Computed values

| compound | space group | case | experiment | method | remark | result |
|---|---|---|---|---|---|---|
| monoclinic strontium molybdenum oxide (Sr2MoO5) | No. 5 | at a pressure of 6 GPa | - | HSE06 | - | calculated minimum direct band gap 4.640 eV |
| cubic indium germanate | No. 227 | (111) biaxial strain, ε = +1.5% | unstrained In2Ge2O7 (C2/m): band gap 4.43 eV | LDA | - | calculated minimum direct band gap 1.374 eV |
| cubic gold vanadium telluride (Au3VTe4) | No. 215 | - | - | HSE06 | - | calculated minimum direct band gap 1.236 eV |
| orthorhombic aluminum tetraoxycarbide | No. 36 | +2% (001) biaxial strain, out-of-plane dimension fixed | - | M06-HF | - | calculated minimum direct band gap 10.12 eV |
| rhombohedral B3 Ga4 N6 P1 | No. 160 | - | - | LDA | - | calculated minimum direct band gap 1.118 eV |
| rhombohedral silver sodium lanthanum iodide (AgNa2LaI6) | No. 146 | - | - | HSE06 | - | calculated minimum direct band gap 3.779 eV |
| cubic lead metasilicate | No. 221 | - | - | LDA | - | calculated minimum direct band gap 3.004 eV |
| hexagonal Be1 S1 Te2 Zn2 | No. 186 | - | - | HSE12s | - | calculated minimum direct band gap 1.540 eV |
| trigonal gallium aluminum arsenide (GaAl2As3) | No. 156 | - | - | TPSSh | - | calculated minimum direct band gap 1.930 eV |
| rhombohedral yttrium gallium aluminum nitride (Y2Ga2AlN5) | No. 166 | - | - | GW (G0W0@r2SCAN) | - | calculated minimum direct band gap 2.318 eV |
| tetragonal potassium thallium tantalum selenide (K2TlTaSe4) | No. 121 | using the Rb2TlTaSe4 cell parameters | - | r2SCAN+D3(BJ)-ATM | - | calculated minimum direct band gap 2.505 eV |
| Li2Ga2S3Se | C2 | - | - | HSE06 | - | calculated minimum direct band gap 3.885 eV |
| cubic Cs6 F2 O8 S1 Te1 | No. 216 | (111) biaxial strain, ε = -3% | - | SG4 | - | calculated minimum direct band gap 2.401 eV |
| trigonal Al3 N1 P2 | No. 156 | - | - | WC | doubtful: the gap is so narrow that the bands may be crossed or inverted | calculated minimum direct band gap 0.075 eV |
| rhombohedral indium aluminum antimonide (In6AlSb7) | No. 146 | - | - | HISS | - | calculated minimum direct band gap 1.000 eV; harmonic average of the effective mass of holes over crystal directions 0.110 m0 |
| trigonal ordered Mg0.25Cd0.75Te | No. 156 | +2% strain applied along the [1-100] axis | - | HSE06 | - | calculated minimum direct band gap 1.758 eV; strain energy per atom 1.723 meV atom⁻¹; uniaxial stress (tension positive) 0.801 GPa |
| rhombohedral Hg4 Mg3 Se2 Te5 | No. 160 | at a pressure of 2 GPa | - | r²SCAN | - | calculated minimum direct band gap 0.258 eV |
| rhombohedral ordered Ba0.5Sr0.5Te | No. 166 | +3% strain along [11-20], no Poisson relaxation | - | HSE06 | - | calculated minimum direct band gap 2.951 eV; strain energy per atom 5.888 meV atom⁻¹; uniaxial stress (tension positive) 1.547 GPa |
| tetragonal potassium thallium chloride (KTlCl4) | No. 88 | +4.5% (100) biaxial strain, out-of-plane dimension fixed | - | LDA | - | calculated minimum direct band gap 2.275 eV |
| CaO | P63/mmc | - | CaO (NaCl type, Fm-3m): smallest direct gap 6.88 eV (single crystal, 2 K, direct gap at X point) | HSE06 | - | calculated minimum direct band gap 4.475 eV |
| orthorhombic Cu2 Ge1 S1 Se2 | No. 36 | +2.25% shear, axes [100] and [010] | - | HSE06 | - | calculated minimum direct band gap 1.142 eV; strain energy per atom 0.963 meV atom⁻¹; shear stress τ 0.657 GPa |
| scheelite-type rubidium perrhenate | - | (001) facet, 9.7 Å slab | - | PBEsol | - | calculated minimum direct band gap 4.338 eV |
| orthorhombic barium trisulfide | No. 41 | -2.4% strain applied along the [010] axis | BaS3 (P-421m): optical gap 2.6 eV (give or take 0.1, at room temperature, from a Tauc plot of transmittance, on a polycrystalline film) | OFR2 | - | calculated minimum direct band gap 1.207 eV |
| Zn6S5Se | P3m1 | - | - | B3PW91 | - | calculated minimum direct band gap 3.060 eV |
| Y2InGa2N5 | I4mm | - | - | OFR2 | - | calculated minimum direct band gap 0.615 eV |
| AlN | Fm-3m | -0.5% biaxial strain in the (001) plane | AlN (F-43m): smallest direct gap 5.93 eV (film, spectroscopic ellipsometry) | LC-ωPBE | - | calculated minimum direct band gap 13.17 eV |
| monoclinic Al1 Si1 Te3 | No. 12 | +1.5% (001) biaxial strain, out-of-plane dimension fixed | - | TASK | - | calculated minimum direct band gap 2.229 eV |
| trigonal Mg1 S4 Se2 Zn5 | No. 156 | (0001) biaxial strain, ε = -1% | - | DD-PBE0 | - | calculated minimum direct band gap 2.971 eV |
| rhombohedral F1 H6 N1 Si1 | No. 160 | - | - | HSE06+D3 | - | calculated minimum direct band gap 6.638 eV |
| tetragonal Ag1 Cd1 Cu1 Si1 Te4 | No. 82 | (110) biaxial strain, ε = +2% | - | mBEEF | - | calculated minimum direct band gap 0.538 eV |
| KHgF | P4/nmm | - | - | LDA | - | calculated minimum direct band gap 1.893 eV |
| orthorhombic Hg1 Se1 Te1 Zn1 | No. 31 | - | - | HSE06 | - | calculated minimum direct band gap 0.531 eV |